First-principles data

Within GW (G0W0 from PBE), zinc-blende BP (space group F-43m) (-1% uniaxial strain along [110]) is found to have a calculated bandgap of 1.8 eV. Experimentally, unstrained BP (F-43m) has a band gap of 2.0 eV (300 K). KGaI2Br2 (space group Cc) was studied in r²SCAN+rVV10, where its calculated bandgap equals 3.5 eV. Within DFT-PBE, ZrTiSi2 (space group Pmn21) (+1.6% biaxial strain in the (010) plane) is found to have a calculated bandgap of 0.0 eV. Within DFT-PBEsol, La2S2Te (space group P-3m1) (on the lattice of Nd2S2Te) is found to have a calculated bandgap of 1.6 eV. trigonal C2 K2 Pd1 (space group P-3m1, no. 164) (uniaxial [0001] strain of +1.5%) was studied in DFT-PBE, where its calculated bandgap equals 1.4 eV. Experiment gives C2 K2 Pd1 (P-3m1) an optical gap of 2.55 eV (at the absorption edge's inflection point, at an unstated temperature, by diffuse reflectance, on a powder). Within optB88-vdW, tetragonal Cd1 O2 Sn1 (space group P4mm, no. 99) (at 1 gigapascals) is found to have a calculated bandgap of 0.3 eV. Within GW (G0W0 from r²SCAN), monoclinic Li4 Mo1 O5 (space group Cc, no. 9) (start: r²SCAN) is found to have a calculated bandgap of 4.5 eV. calcite-type ScBO3 (space group R-3c, no. 167) (in the InBO3 lattice) was studied in GLLB-SC, where its calculated bandgap equals 7.5 eV. orthorhombic Ag1 Br1 (space group Cmcm, no. 63) was studied in DFT-HSE06, where its calculated bandgap equals 1.9 eV. Experimentally, Ag1 Br1 (Fm-3m) has a band gap of 2.5 eV (powder, UV-vis diffuse reflectance). Within DFT-HSE06, rhombohedral Cs2 F6 Lu1 Rb1 (space group R-3, no. 148) is found to have a calculated bandgap of 8.2 eV. Within DFT (LDA), a sheet of hexagonal Ga2 Se1 Te1 (space group P63mc, no. 186) (1-layer) is found to have a calculated bandgap of 1.2 eV. As measured, GaTe0.5Se0.5 (alloy, monoclinic, C2/m) has a band gap of 1.8 eV (nanostructure, photoluminescence). A sheet of gray As (space group R-3m, no. 166) (3 layers thick) was studied in DFT-HSE06 (remark: doubtful: the step to a band edge, which was taken from another method's bands, may not hold here), where its calculated bandgap equals 0.0 eV. As measured, bulk As (Cmce) has a band gap of 0.29 eV (quoted from a scanning tunnelling study). Within DFT-PBE, rhombohedral Al2 N4 Sc1 Y1 (space group R3m, no. 160) is found to have a calculated bandgap of 0.3 eV. monoclinic As1 Bi1 F2 N2 (space group C2/c, no. 15) was studied in PBE0@PBE (remark: doubtful: the k-points may have missed a band edge, or a crossing of bands), where its calculated bandgap equals 3.9 eV. Within GW (G0W0 from r²SCAN), cubic Ca2 H1 N1 (space group Fd-3m, no. 227) is found to have a calculated bandgap of 2.9 eV. Within DFT-PBEsol, trigonal Al1 Ge1 H1 Sr1 (space group P3m1, no. 156) is found to have a calculated bandgap of 0.5 eV. trigonal Al1 H6 Li1 Rb2 (space group P-3m1, no. 164) was studied in r²SCAN+rVV10, where its calculated bandgap equals 3.1 eV. Within DD-r²SCANH with spin-orbit coupling, orthorhombic C4 Cu1 N3 (space group Ima2, no. 46) is found to have a calculated bandgap of 5.0 eV. Within DD-r²SCANH with spin-orbit coupling, monoclinic Bi1 O6 Sr2 Ta1 (space group C2/m, no. 12) is found to have a calculated bandgap of 3.4 eV. tetragonal Ge1 O8 Si1 Zr2 (space group I-4, no. 82) was studied in HSE06@PBE, where its calculated bandgap equals 6.2 eV. Within GW (G0W0 from r²SCAN), tetragonal Br2 Cs1 F1 (space group P4/mmm, no. 123) is found to have a calculated bandgap of 4.6 eV. Within r²SCAN+rVV10, SrBr2 (space group Pnma) is found to have a calculated bandgap of 5.0 eV. CuAuI2 (space group I-42d) was studied in DFT-HSE06, where its calculated bandgap equals 1.5 eV. Within HSEsol, tetragonal Ba2 O6 Sn1 Zr1 (space group P4/mmm, no. 123) is found to have a calculated bandgap of 5.3 eV. As measured, BaZr0.5Sn0.5O3 (alloy, Pm-3m) has a band gap of 4.2 eV (UV-vis diffuse reflectance at room temperature).